First-principles data

Cu3Ni (Pm-3m); EAM (force field); volume: 11.6 Å³ per atom
Hg5S3Se2 (R3m); PBEsol+D3; volume: 26.5 Å³ per atom
silver hexathiohypodiphosphate (P-31m); r²SCANh; volume: 19.8 Å³ per atom; vs expt.: Ag2PS3 (P212121): volume 20.21 Å³/atom (diffraction)
LiCrO2 (Fd-3m); r²SCAN+U; volume: 8.7 Å³ per atom; vs expt.: LiCrO2 (R-3m): volume 8.76 Å³/atom (diffraction)
BaCu2As2 (I4/mmm); PBEsol; volume: 19.8 Å³ per atom
Be2Y2SiO7 (P-421m); r2SCAN; volume: 10.5 Å³ per atom; vs expt.: volume 10.50 Å³/atom (diffraction)
Ba3Rh5Ir (P-3m1); r2SCAN; volume: 20.3 Å³ per atom
zirconium titanate (C2); rigid-ion Morse (force field); volume: 26.2 Å³ per atom
Pd3Cu2Zn (P-3m1); PBEsol; volume: 13.2 Å³ per atom
indium oxide (R-3c), P = 15 GPa; LDA; volume: 11.7 Å³ per atom; vs expt.: In2O3 (R-3c) at ambient pressure: volume 12.61 Å³/atom (diffraction)
magnesium heptaboride (Imma); r²SCAN+rVV10; volume: 7.8 Å³ per atom; vs expt.: volume 7.95 Å³/atom (293 K, diffraction)
Ba2SiTe4 (P21/m); r²SCAN+rVV10; volume: 37.1 Å³ per atom